{"formula": "Bi2F4O", "sg": "C2/c", "case": "gap: own, wavelength: 193, period: 100, width: 30, height: 150", "xc": "Meep, on r2SCAN+rVV10", "extinction ratio of the wire grid at 193 nm [dB]": 36.5, "transmission of the wire grid at 193 nm [%]": 24}
{"formula": "zinc monoselenide", "sg": "Fm-3m", "case": "+3% biaxial strain in the (001) plane", "xc": "HSE06", "lowest optical phonon frequency at Γ (imaginary shown as negative) [cm⁻¹]": -91.51}
{"formula": "Pb3Sn4S8", "sg": "C2/m", "xc": "r2SCAN+rVV10", "total DOS at the Fermi energy calculated with SOC [per eV per atom]": 0.02}
{"formula": "ErIrSn intermetallic", "sg": "P-62m", "xc": "r2SCAN", "lightness in the CIE L*a*b* color space": 71, "a* value": -1, "CIELAB yellow-blue coordinate b*": -6, "chroma C*": 6}
{"formula": "MnC6O6N2H6S2F6", "sg": "P-1", "xc": "r2SCAN+U+rVV10", "Curie-Weiss temperature θCW [K]": -1.2}
{"formula": "HfZrCo2 intermetallic", "sg": "P4/mmm", "xc": "r2SCAN", "reflectivity (450 nm) [%]": 49, "reflectivity (550 nm) [%]": 44, "reflectivity (633 nm) [%]": 44, "reflectivity (650 nm) [%]": 44}
{"formula": "cupric tungstate", "sg": "P2_1/c", "xc": "r2SCAN+U", "Néel transition temperature [K]": 37, "mean-field critical temperature [K]": 54, "Curie-Weiss temperature θCW [K]": -40, "energy width of the spin-wave spectrum [meV]": 31, "maximum magnon velocity [km s⁻¹]": 19, "minimum magnon velocity v_min [km s⁻¹]": 9.7, "lab value": "CuWO4 (P-1): Néel temperature 23 K"}
{"formula": "sodium scandium uranium telluride Na3Sc3UTe8", "sg": "R-3m", "xc": "r2SCAN+rVV10", "shortest Sc–Te bond length [Å]": 2.94, "shortest U–Te bond length [Å]": 3.07, "shortest Na–Te bond length [Å]": 3.18}